{"formula": "Li2MgGeS4", "sg": "P-42m, tetragonal", "case": "gap: own, wavelength: 589, thickness: 500", "xc": "r²SCAN", "calculated absorption onset offset E_onset − E_g [eV]": 0.62, "calculated Kane energy E_P of the lowest direct interband transition [eV]": 0.00, "spread in the absorption edge across light polarizations [eV]": 0.16, "optical absorption coefficient α at 589 nm [per μm]": 0.00, "maximum theoretical power conversion efficiency (PCE) of a solar absorber layer 500 nm thick [%]": 0.0, "refractive index n (λ = 589 nm)": 1.95}
{"formula": "SbSeS", "sg": "R3m", "xc": "anisotropic Eliashberg theory in PBEsol", "T_c obtained by solving the anisotropic Eliashberg equations [K]": 9.2}
{"formula": "tungsten(IV) oxydichloride", "sg": "P42/mnm, tetragonal", "experiment": "WOCl2 (monoclinic): density = 5.92 g/cm³", "xc": "r2SCAN+U", "theoretical density [g/cm3]": 5.18}
{"formula": "Y3VBe2B12", "sg": "Pbam, orthorhombic", "xc": "r²SCAN", "V/N [A^3/atom]": 9.7}
{"formula": "CsHgS", "sg": "I4/mmm", "xc": "r²SCAN", "theoretical density [g/cm3]": 4.25}
{"formula": "MgFe3B8O16", "sg": "P-4", "xc": "r2SCAN+U", "calculated E_g [eV]": 3.03}
{"formula": "Li5Cu2Ge2", "sg": "P-3m1", "xc": "r²SCAN", "net magnetic moment μ [Bohr magnetons per atom]": 0.00}
{"formula": "ordered Mg0.5Zn0.5O", "sg": "I41/amd, tetragonal", "xc": "PBEsol", "remark": "doubtful", "m_h* (harmonic average over directions) [m₀]": 0.821}
{"formula": "GaAlS3(0001) slab", "sg": "P-3m1, trigonal", "xc": "r2SCAN+D4", "surface ionization energy [eV]": 7.63}
{"formula": "CsSnI3", "sg": "Cmmm", "xc": "r²SCAN", "net magnetic moment μ [Bohr magnetons per atom]": 0.00}
{"formula": "Au4TlIn4", "sg": "I422, tetragonal", "xc": "r²SCAN", "formation energy [eV per atom]": -0.14}
{"formula": "B2 CuPd", "sg": "Pm-3m, cubic", "xc": "optB86b-vdW", "remark": "doubtful", "DOS within ~0.2 eV of E_F [states/eV per atom]": 0.677}
{"formula": "lanthanum sulfoiodide", "sg": "Pnma, orthorhombic", "experiment": "LaSI (orthorhombic, Pbca): density = 5.18 g/cm³ (X-ray density)", "xc": "PBE", "theoretical density [g/cm3]": 5.60, "decomposition energy (negative if stable) [meV atom⁻¹]": 91, "atomization energy per atom [eV per atom]": 4.74}
{"formula": "PtTiO4", "sg": "Cmmm, orthorhombic", "xc": "GW (G0W0@r2SCAN)", "calculated E_g [eV]": 1.22}
{"formula": "BaNiFeF7", "sg": "Imma, orthorhombic", "xc": "PBE", "decomposition energy (negative if stable) [meV atom⁻¹]": 12}
{"formula": "Heusler TiFe2Sn", "xc": "r²SCAN", "formation energy [eV per atom]": -0.09}
{"formula": "Cs3FeBr5", "sg": "I4/mcm, tetragonal", "xc": "r2SCAN+U", "theoretical density [g/cm3]": 3.92, "decomposition energy (negative if stable) [meV atom⁻¹]": -7}
{"formula": "CuBiF4", "sg": "R-3m, rhombohedral", "xc": "LAK", "remark": "doubtful", "m_h* (harmonic average over directions) [m₀]": 6.952}
{"formula": "B2 scandium monoantimonide", "experiment": "ScSb (Fm-3m): formation enthalpy = -224 kJ/mol (298 K, direct synthesis calorimetry)", "xc": "r²SCAN", "formation energy [eV per atom]": -0.67}
{"formula": "VFeCo", "sg": "I4mm, tetragonal", "xc": "r²SCAN", "formation energy [eV per atom]": -0.10}
{"formula": "BiGeAsO6", "sg": "P312, trigonal", "xc": "r2SCAN, averaged at 300 K", "direction-averaged hole mass [m₀]": 0.62}
{"formula": "zincblende aluminium arsenide", "sg": "F-43m, cubic", "case": "-1.5% (001) biaxial strain", "experiment": "unstrained AlAs (F-43m): volume = 22.67 Å³/atom (diffraction)", "xc": "MACE-MPA-0 (machine-learned potential)", "V/N [A^3/atom]": 23.1}
{"formula": "K2S2O5", "sg": "P21/m, monoclinic", "xc": "r²SCAN", "net magnetic moment μ [Bohr magnetons per atom]": 0.00}
{"formula": "LaPb3", "sg": "Pm-3m, cubic", "xc": "PBEsol", "DOS within ~0.4 eV of E_F [states/eV per atom]": 0.608, "G_VRH [GPa]": 23.88, "aggregate Young's modulus Y (VRH) [GPa]": 62.62, "second-order elastic constant C11 [GPa]": 76.05, "second-order elastic constant C12 [GPa]": 44.91, "second-order elastic constant C44 [GPa]": 31.81}